## orthorhombic B1 F1 Se1 (Amm2, orthorhombic)
HSE06 results
calculated band gap: 2.93 eV

## tetragonal Al2 As4 Mg1 Si1 (I-4, tetragonal)
r2SCAN+rVV10 results
calculated band gap: 1.48 eV

## orthorhombic Cs1 Lu1 Te3 Zn1 (Cmcm, orthorhombic), start: r²SCAN
GW (G0W0@r2SCAN) results
calculated band gap: 2.65 eV

## Na3MgNi4O8 (C2/m)
r2SCAN results
calculated band gap: 0.21 eV

## wolframite InTaO4
r2SCANh results
calculated band gap: 5.18 eV

## GeSi7C8 (P3m1)
HSE06@PBE results
calculated band gap: 2.79 eV

## alpha-CsCl (Pm-3m, cubic), +1.5% equibiaxial strain in (001)
PBE0 results
calculated band gap: 6.92 eV
lab value: unstrained CsCl (CsCl type, Pm-3m): band gap = 8.3 eV (mostly low-temperature values)

## β-Cu2HgI4 (I-42m)
HSE06 results
calculated band gap: 1.78 eV
lab value: Cu2HgI4 (I-42m): band gap = 1.96 eV (film, optical measurement)

## NiAs-type PdTe, +0.75% equibiaxial strain in (0001)
RPBE results
calculated band gap: 0.00 eV
lab value: unstrained PdTe (P63/mmc): band gap = 0 eV (a metal, no gap)

## orthorhombic Bi1 F1 O1 (Pnma, orthorhombic)
HSE06 results
calculated band gap: 3.90 eV
lab value: Bi1 F1 O1 (P4/nmm): band gap = 3.4 eV

## cubic Bi1 Na1 Sr1 (F-43m, cubic)
HSE06 results
calculated band gap: 1.44 eV

## T2-MgAl2C2
HSE06 results
calculated band gap: 2.50 eV

## CaAlGe (P-6m2)
PBEsol results
calculated band gap: 0.00 eV

## trigonal Al1 In1 N2 (P3m1, trigonal)
HSE06 results
calculated band gap: 2.11 eV
lab value: Al0.5In0.5N (alloy, wurtzite, P63mc): optical gap = 2.56 eV (film, sputtered on sapphire, degenerate n-type 10^20-10^21 cm-3, Burstein-Moss shifted)

## CdSnO3 (C2/m), (001) surface, 21.6 Å film
PBE results
calculated band gap: 0.84 eV
lab value: bulk CdSnO3 (Pnma): band gap = 3.0 eV (powder)

## rhombohedral Cs1 Te2 Y3 Zn4 (R-3m, rhombohedral)
r2SCAN results
calculated band gap: 0.00 eV